Simulation summary

When Br4 Cl2 Ir1 K2 [C2/m, #12] is calculated with r2SCAN+rVV10, the highest spin moment in any atom-centred sphere is 0.51 μB.

We ran DFT (r2SCAN) on Li4 O5 Se1(110) surface [C2/c, #15] (Li-terminated, with O beneath) and found that its position of filled surface states above the valence band edge is 0.41 eV and its directionally averaged tensile surface stress is -0.7 N/m.

We ran hybrid DFT (HSE06) on Po1 Rb2 [Fm3̄m, #225] and found that its theoretical energy band gap is 2.18 eV.

When La2MgIr5B2 [P4/mbm] is calculated with DFT (r2SCAN), the interband imaginary permittivity ε″ at 3 eV is 13 and the interband imaginary permittivity ε″ at 5 eV is 12.

We ran r2SCAN+rVV10 on 3R-WS2 [R3m] and found that its ω_max is 443 cm^-1, its first moment of the normalized phonon density of states is 285 cm^-1, its first-moment Debye temperature is 546 K, its width of the largest phonon bandgap is 110 cm^-1, its ZPE is 53.0 meV/atom and its gravimetric heat capacity at constant volume (298 K) is 0.254 J/(g K). When WS2 (2M (monoclinic, 1T' layers), C2/m) is measured, the Debye temperature is 213.4 K (powder, calorimetric, heat capacity).

We ran r2SCAN + SOC on Al1 O6 Pt1 Ta1 [P4₂nm, #102] and found that its intrinsic thermopower at 900 K is -679 uV/K.

When NbAu2 on α-Ga2O3(11-20) is calculated with r2SCAN with HSE06 band edges (remark: this method failed its lab check), the n-type SBH is 1.01 eV and the p-type SBH is 3.62 eV.

When La1 Mn5 O13 Sr4 [Pm, #6] is calculated with r2SCAN+U and HSE06, the 44 component of the elastic stiffness tensor in Voigt notation is 92.3 GPa, the 55 component of the elastic stiffness tensor in Voigt notation is 77.2 GPa, the 66 component of the elastic stiffness tensor in Voigt notation is 86.8 GPa, the 15 component of the elastic stiffness tensor in Voigt notation is 6.2 GPa, the 25 component of the elastic stiffness tensor in Voigt notation is -7.2 GPa and the 35 component of the elastic stiffness tensor in Voigt notation is -14.7 GPa.

We ran r2SCAN+rVV10 on HgGeSe [Pmn21] and found that its linear pressure coefficient of Eg is -227 meV/GPa, its theoretical dE_g/d ln V is 5.30 eV, its theoretical V(∂Eg^dir/∂V) is 2.68 eV and its bulk modulus of elasticity is 23.3 GPa.

We ran r2SCAN+U on F4 Ni1 Sn1 [P1̄, #2] and found that its average phonon frequency of the Ni atoms is 230 cm^-1, its average phonon frequency of the Sn atoms is 110 cm^-1 and its average phonon frequency of the F atoms is 273 cm^-1.

When Cu2 Ni1 O4 Sn1 [P2/m, #10] (evaluated at temperature T = 300 K) is calculated with r2SCAN+U, the median group velocity of heat-carrying phonons along the direction of lowest thermal conductivity is 2.2 km/s and the median phonon lifetime (heat-carrying modes, minimum-κ direction) is 40 ps.

When YCoNi2Ga4 [R-3m] is calculated with DFT (r2SCAN), the bulk elastic modulus is 116 GPa.